Simulation summary

GaAs: GaAs with 3 As added, in charge state −1, structure b91587 was studied in PBEsol, where its energy from the start equals -0.86 eV.
Zn2Li3 (R-3m, rhombohedral) was studied in GGA-PBEsol, where its density equals 3.449 g/cm³, its mean distance to the nearest neighbour equals 2.616 Å, its lattice constant a equals 4.301 Å, its lattice constant c equals 13.67 Å and its mean distance from the Zn site to its 14 nearest neighbours equals 2.833 Å.
Zn6MgO7 (Imm2, orthorhombic) (biaxial ε_∥ = +3%, (001) plane) was studied in r²SCAN+D4, where its hole mass (harmonic mean over directions) equals 0.666 m_e.
Within GGA-PBE, In3Ta5 (P4/mmm, tetragonal) is found to have a density of 12.04 g/cm³, an energy above competing phases of 123 meV/atom, a cohesive energy of 5.83 eV/atom and a states at Fermi level of 0.89 per eV per atom.
Within r²SCAN, PdPbF4 (I4/mcm, tetragonal) is found to have a net moment of 0.00 μB per atom.
Cu2Ge (P4/nmm, tetragonal) was studied in PET-OMAD-S (machine-learned potential), where its volume equals 13.3 Å³ per atom.
Within r²SCAN+rVV10, cesium tin fluoride (R3m, rhombohedral) is found to have a density of 4.69 g/cm³ and a cohesive energy of 4.08 eV/atom.
Within GGA-PBEsol, MoRu (P-3m1, trigonal) (remark: doubtful) is found to have a Drude plasma energy (along c) of 5.128 eV and a resistivity times mean free path, ρλ (along c) of 10.67 10⁻¹⁶ Ω m².
FeAsO4 (I41md) was studied in r²SCAN+rVV10, where its volume equals 9.7 Å³ per atom. Experimentally, FeAsO4 (P21/c) has a volume of 12.36 Å³/atom (diffraction).
Within HSE, Ti3Ca2O8 (C2/m, monoclinic) is found to have a calculated least direct gap of 4.63 eV.
Within r²SCAN, tetragonal silver indium selenide is found to have a density of 5.62 g/cm³ and an energy above competing phases of -43 meV/atom. In the lab, it shows a density of 5.81 g/cm³ (chalcopyrite, X-ray).
Within r²SCAN+D4, Si4H9Cl5 (P1) is found to have a density of 1.44 g/cm³.